Compound; Symmetry; Case; Functional; Result; measured
SnLi2TeO6; No. 146; -; r²SCAN; "m*e along the lightest axis 0.40 mₑ; m*e along the heaviest axis 0.55 mₑ; DOS effective mass of electrons mde 0.48 mₑ; splitting between the lowest and next conduction bands at the conduction band minimum 4.80 eV; minimum CB to CB+1 separation ΔE_min around the CBM 4.65 eV; lowest hole effective mass in any crystal direction 3.48 mₑ"; -
LuOBr; Pnma; -; HSE06; calculated direct gap Eg^dir 5.54 eV; -
wurtzite GaN; No. 186; biaxially strained by -0.75% in the (0001) plane; GFN1-xTB (tight binding); "strain energy per atom 0.987 meV atom⁻¹; half-trace of the in-plane stress tensor (compression negative) -1.647 GPa"; -
BaLa2FeO5; I4/mcm; -; GGA-PBE; "max. atomic moment 3.07 μ_B; Js 0.33 T; unsigned degree of spin polarisation at EF 100 %; energy of the lowest non-ferromagnetic order relative to the ferromagnetic state 14.5 meV per magnetic atom"; -
ZnCdSi2As4; No. 121; -; r²SCAN+rVV10; calculated bandgap 0.2 eV; -
magnesium cadmium zinc oxide Mg2CdZnO4; No. 156; +4.5% [1-100]/[0001] shear strain; MACE-MPA-0 (machine-learned potential); wavenumber of the lowest-lying optical phonon at the Brillouin zone centre (negative if imaginary) 51.46 cm^-1; -
magnesium zirconium nitride MgZr2N3; No. 139; -; phonons alone in PBEsol, at 300 K; electron MFP at room temperature 8.5 nm; -
AgNi2Sn intermetallic; No. 225; -; LDA; wavenumber of the lowest-lying optical phonon at the Brillouin zone centre (negative if imaginary) 154.3 cm^-1; -
LaCu2; P6/mmm; -; r²SCAN+rVV10; calculated bandgap 0.0 eV; -
sodium lithium silver telluride Na2LiAgTe2; No. 72; -; r²SCAN+rVV10; enthalpy of formation -0.8 eV/atom; -
thallium vanadium oxide Tl4V2O7; No. 166; -; r²SCAN; average in-plane hole effective mass 0.48 mₑ; -
potassium zinc selenide K6ZnSe4; No. 186; biaxially strained by +0.75% in the (0001) plane; r²SCAN; electron band mass 0.32 mₑ; -
Zn4TeS3; No. 121; -; r²SCAN+rVV10; "density ρ 4.73 g/cm3; formation energy ΔEcp relative to the most competing phases 40 meV atom⁻¹; cohesive energy 3.13 eV/atom"; -
MoPt intermetallic; No. 123; -; r²SCAN; "density ρ 15.90 g/cm3; formation energy ΔEcp relative to the most competing phases 65 meV atom⁻¹; cohesive energy 5.92 eV/atom; DOS(EF) 0.56 per eV per atom"; MoPt (phase not stated): density = 15.7 g/cm³ (approximate)
AlNaGeSe4; No. 82; -; r²SCAN+rVV10; "density ρ 3.94 g/cm3; formation energy ΔEcp relative to the most competing phases 7 meV atom⁻¹; cohesive energy 3.64 eV/atom"; -
zinc gallium phosphide ZnGa2P4; No. 15; -; r²SCAN; "density ρ 3.95 g/cm3; formation energy ΔEcp relative to the most competing phases 23 meV atom⁻¹; cohesive energy 3.38 eV/atom"; -
AlSeBr; No. 29; -; HSE06+D3; calculated bandgap 4.6 eV; -
Ni2Ir3Pt2Be2 intermetallic; No. 139; -; GGA-PBE; cell volume per atom 12 Å3/atom; -
MnNiSb2O6; No. 146; -; GGA-PBE; "density ρ 6.16 g/cm3; formation energy ΔEcp relative to the most competing phases 127 meV atom⁻¹; cohesive energy 4.47 eV/atom"; -
galenobismutite (Bi2PbS4); -; -; r²SCAN; "effective hole mass mh* along the direction of largest mass 0.96 mₑ; VB1–VB2 splitting at the VBM 0.11 eV; minimum CB to CB+1 separation ΔE_min around the CBM 0.00 eV; minimum splitting between the top two valence bands near the VBM 0.00 eV; abs(Ec↑ − Ec↓) 0.00 eV; abs(Ev↑ − Ev↓) 0.00 eV"; -
lead iodide PbI2; -; nanosheet, parallel-stacked bilayer, I on top of I; PBE+D3(BJ); binding energy per unit area between the two layers 0.118 J/m^2; -
Ba2ZrSnO6; Fm-3m; -; HSE06; calculated bandgap 5.8 eV; BaZr0.5Sn0.5O3 (alloy, Pm-3m): band gap = 4.2 eV (UV-vis diffuse reflectance at room temperature)
NbO2(ClO2); Pc; -; r²SCAN+rVV10; static dielectric constant 22; -
BiSb3Se3Te3; No. 8; nanosheet, 2 ML; PET-OMAD-S+D3(BJ) (machine-learned potential); cleavage energy Ecl 0.7 J/m^2; -